{"formula": "a-Zn0.57In0.29Mg0.08Ga0.06O1.175", "xc": "r²SCAN+rVV10", "remark": "a learned potential made the glass", "density [g/cm³]": 5.862, "Young's modulus [GPa]": 104.028, "mean coordination of the cations": 4.646, "mean bond length [Å]": 2.042, "formation energy [eV/atom]": -1.740}
{"formula": "CsSeCN(100)", "sg": "#62", "case": "Se-terminated, with CsC beneath, from the bulk band edges", "xc": "hybrid DFT (HSE06)", "surface electron affinity [eV]": 1.02}
{"formula": "Y2NiIr3Si4", "sg": "P-4m2", "xc": "DFT (r2SCAN)", "log moment slope with log volume": 3.37, "hydrostatic bulk modulus [GPa]": 176}
{"formula": "SnGeO4", "sg": "Cmmm", "case": "(110) surface, ending in O over Ge, from the bulk band edges", "xc": "hybrid DFT (HSE06)", "surface electron affinity [eV]": 5.98}
{"formula": "a-La0.6Ga0.4O1.5", "xc": "r²SCAN+rVV10", "remark": "a learned potential made the glass; this method failed its lab check; its conductivities tend to be low", "Allen-Feldman thermal conductivity (600 K) [W/(m K)]": 0.774}
{"formula": "TiSnSSe3", "sg": "Cm", "case": "+1% biaxial strain in the (100) plane", "xc": "r²SCAN+D3(BJ)", "longest distance from Ti to its first shell of neighbours [Å]": 2.630, "strain normal to the (100) plane [%]": -1.656}
{"formula": "Ge6H14O5", "sg": "#5", "case": "under 3 GPa pressure", "xc": "rVV10", "volume [Å³ per atom]": 10.7}
{"formula": "Pb3SnTe4", "sg": "#31", "xc": "r²SCAN shifted to the HSE06 gap + SOC", "refractive index at long wavelengths": 4.20, "electronic permittivity": 17.7, "refractive index at 589 nm": 3.74, "birefringence at long wavelengths": 1.466, "birefringence at 589 nm": 0.673, "onset of direct absorption at 1 per μm [eV]": 0.81, "experiment": "Sn0.25Pb0.75Te (alloy, Fm-3m): electronic permittivity 38 (film, 300 K, infrared reflectivity)"}